Simulation summary

Compound	Space group	System	Theory	Remark	Result	experiment
orthorhombic EuO6SrZr2	Cmmm	-	r²SCAN	the crystal is unstable	energy given off in reacting with ice 0.21 eV per molecule	-
rhombohedral Cr5K2S8	R-3m	-	GGA-PBE	-	magnetic moment 1.07 μB per atom	-
YSiB3O8	P21/c	-	r²SCAN	-	volume 9.5 Å³ per atom	-
hexagonal chromium(III) chloride	P6_3/mcm	-	r2SCAN+U	-	volume 25.6 Å³ per atom	CrCl3 (P3212): volume = 22.60 Å³/atom (diffraction)
Ba2ZrSnO6	Fm-3m	-	r²SCAN	-	volume 14.5 Å³ per atom	-
GdSF	P4/nmm	-	GGA-PBE	-	shear modulus 50 GPa; Young's modulus 128 GPa	-
cubic Mo2TaW	Fm-3m	-	r²SCAN	-	density of states within about 0.2 eV of the Fermi level 0.436 states/eV per atom; mean Fermi velocity 7.521 10⁵ m/s; shear modulus (Hill average) 119.9 GPa; Young's modulus (Hill average) 313.3 GPa; elastic constant C11 480.2 GPa; elastic constant C12 164.2 GPa	-
tetragonal Cl3LiRa	I4/mcm	-	r²SCAN	-	static dielectric constant 13.1	-
orthorhombic LaSn	Cmcm	-	GGA-PBE	-	magnetic moment 0.00 μB per atom	-
rhombohedral AsB2Sb	R3m	+3% (11-20) biaxial strain	GGA-PBEsol	without LO-TO splitting	highest zone-center phonon 629 cm⁻¹	-
trigonal GeHP	P3m1	-	r2SCAN+rVV10	-	magnetic moment 0.00 μB per atom	-
hexagonal AsMo2P	P-6m2	-	r²SCAN	-	bulk modulus 212 GPa	-
orthorhombic GeSi	Imm2	-	PET-MAD-S 1.6 (machine-learned potential)	-	volume 22.6 Å³ per atom	-
tetragonal CuNi2Zn	I-4m2	-	r²SCAN	-	magnetic moment 0.00 μB per atom	-
TiSSe	P3m1	sheet, 3 layers	LDA	-	cleavage energy 0.37 J/m²	-
tetragonal Hf2Ni2Sn	P4_2/mnm	-	GGA-PBE	-	magnetic moment 0.00 μB per atom	-
InGaSSe	R3m	+3% uniaxial strain along [11-20], other dimensions held	PBE+D3(BJ)	-	hole mass (harmonic mean over directions) 0.201 m_e; energy relative to the unstrained cell 5.345 meV/atom; uniaxial stress, positive in tension 2.300 GPa	-
hexagonal Mn5Si3	P6_3/mcm	-	GGA-PBEsol	-	density 6.77 g/cm³; states at Fermi level 1.08 per eV per atom	density = 5.985 g/cm³ (X-ray)
monoclinic CoSe4V2	C2/m	uniaxial ε_[100] = +2%, ε_⊥ = 0	GGA-PBEsol	-	density of states within about 0.2 eV of the Fermi level 0.785 states/eV per atom; energy relative to the unstrained cell 3.868 meV/atom; uniaxial stress, positive in tension 3.646 GPa	-
rhombohedral BaGaOSb	R3m	-	r²SCAN	-	mean mass of the heavier carrier 0.43 mₑ	-
Li2MgCd2Ga	Pmma	wavelength: 250, thickness: 10	GGA-PBEsol	-	least plasma energy over polarisations 6.13 eV; ratio of the second-greatest to the greatest of the three principal plasma energies 0.90; reflectance at 250 nm 71 %; plasmonic quality −ε1/ε2 at 250 nm 2.10; lightness L* 91; redness a* 0.00	-
hexagonal C2SiSn	P-6m2	at the lattice parameters of GeSiC2	LDA	-	lowest optical phonon at the zone centre (negative if imaginary) -391.1 cm⁻¹	-
orthorhombic germanium diphosphide	Pmc2_1	-	r²SCAN	-	shear modulus 14.7 GPa; Young's modulus 35.7 GPa	-
HgCdP4	Pc	-	r2SCAN+rVV10	-	static dielectric constant 12.8	-
rhombohedral AlInNSb	R3m	-	GGA-PBEsol	-	lowest optical phonon at the zone centre (negative if imaginary) 65.00 cm⁻¹; resistivity from phonons at 300 K (in the basal plane) 37.07 μΩ cm; resistivity from phonons at 300 K (along c) 57.83 μΩ cm; electron-phonon coupling constant λ 0.391; electrons' mean free path at 300 K 9.468 nm	-
monoclinic MoNb2O12Se2	C2	-	HSE06+D3	-	computed least direct gap 3.52 eV; density 4.31 g/cm³; energy above competing phases 66 meV/atom	-
orthorhombic lead dioxide	Pnma	-	r2SCAN+rVV10	-	density 9.44 g/cm³; cohesive energy 3.89 eV/atom	PbO2 (P42/mnm): density = 9.38 g/cm³ (given as specific gravity), cohesive energy = 3.34 eV per atom (heats of formation)
rhombohedral F3HgSb	R3m	-	r2SCAN with spin-orbit coupling	-	band gap with spin-orbit coupling in r2SCAN 2.95 eV	-
rock-salt TiC	Fm-3m	-1.5% uniaxial strain along [111], other dimensions held	MEAM (force field)	-	energy relative to the unstrained cell 3.218 meV/atom; uniaxial stress, positive in tension -6.445 GPa	-
Ta4SiTe4	Ibam	-	r²SCAN	-	magnetic moment 0.00 μB per atom	-
tetragonal Ag2FeGaTe4	P-4m2	-	r2SCAN+rVV10	-	volume 29.5 Å³ per atom	-
tetragonal AgGaNi3Pt2Te2	I4mm	-	r²SCAN	-	volume 17.7 Å³ per atom	-